DFT results

When LiNbO2 in R3m is calculated with r2SCAN, the high-frequency dielectric constant is 8.16, the ε_ion is 6.67, the index of refraction is 2.86, the n_max − n_min is 1.312, the below-gap reflectance is 0.232 and the electronic polarizability is 6.48 Å³ per formula unit. We ran r2SCAN and HSE06 on ZrCuSiAs-type MnLaAsO in P4/nmm and found that its high-frequency dielectric constant is 7.80, its ε_ion is 11.8, its index of refraction is 2.79, its n_max − n_min is 0.374, its below-gap reflectance is 0.223 and its electronic polarizability is 12.7 Å³ per formula unit. Measurements on it find an electronic permittivity of 8 (tetragonal, ceramic, 294 K, spectroscopic ellipsometry). We ran HSE06 on Ni(VO)2(PO4)2·4H2O in I4/m and found that its high-frequency dielectric constant is 2.82, its index of refraction is 1.68, its n_max − n_min is 0.004, its below-gap reflectance is 0.064 and its electronic polarizability is 23.3 Å³ per formula unit. We ran HSE06 on monoclinic WCoSr2O6 and found that its high-frequency dielectric constant is 4.36, its index of refraction is 2.09, its n_max − n_min is 0.004, its below-gap reflectance is 0.124 and its electronic polarizability is 15.8 Å³ per formula unit. When C12H6MnN2O4 in C2/c is calculated with r2SCAN+rVV10 and HSE06, the high-frequency dielectric constant is 2.78, the ε_ion is 0.99, the index of refraction is 1.67, the n_max − n_min is 0.351, the below-gap reflectance is 0.063 and the electronic polarizability is 25.8 Å³ per formula unit. We ran r2SCAN+U and HSE06 on NaFe3S2O14H6 in C2 and found that its high-frequency dielectric constant is 3.11, its ε_ion is 10.5, its index of refraction is 1.76, its n_max − n_min is 0.107, its below-gap reflectance is 0.076 and its electronic polarizability is 25.3 Å³ per formula unit. Experimentally, NaFe3S2O14H6 (natrojarosite, R-3m) has a refractive index of 1.832 (at 589 nm, in the basal plane). We ran HSE06 on YSr2AsO6 in Fm-3m and found that its high-frequency dielectric constant is 3.66, its index of refraction is 1.91, its n_max − n_min is 0.000, its below-gap reflectance is 0.098 and its electronic polarizability is 14.6 Å³ per formula unit. When Ca3SiO5 in P63mc is calculated with HSE06, the high-frequency dielectric constant is 2.88, the index of refraction is 1.70, the n_max − n_min is 0.000, the below-gap reflectance is 0.067 and the electronic polarizability is 11.3 Å³ per formula unit. In experiments on Ca3SiO5 (alite), the refractive index is 1.718 (at 589 nm). In experiments on Ca3SiO5 (phase not stated), the size of the birefringence is 0.009.